compound, symmetry, case, lab value, functional, volume [Å³ per atom]
C2SiTi, No. 115, -, -, DFT-PBEsol, 11.6
Al2B6Ta, No. 166, -, -, DFT-PBEsol, 8.7
cubic sodium selenoantimonate, -, -, volume = 26.38 Å³/atom (diffraction), r2SCAN+rVV10, 25.6
NaInS2, R-3m, -, volume = 20.76 Å³/atom (diffraction), DFT-PBEsol, 20.7
ZnAl2Te4, I-4, -, -, DFT-r2SCAN, 31.1
NbSiC2, Cm, -, -, DFT (LDA), 11.1
NNa3O3, No. 38, -, -, DFT-r2SCAN, 13.8
GaBAs2, P-4m2, -1% biaxial strain in the (001) plane, -, DFT-PBE, 18.2
CdPb2Rh2, No. 127, -, -, DFT-r2SCAN, 19.8
Ga2PAs, P3m1, -, -, DFT-PBE, 22.6
Ir2O9Sr3, No. 8, -, -, r2SCAN+rVV10, 12.5
B1 scandium phosphide, -, -, volume = 18.74 Å³/atom (diffraction), DFT (LDA), 17.7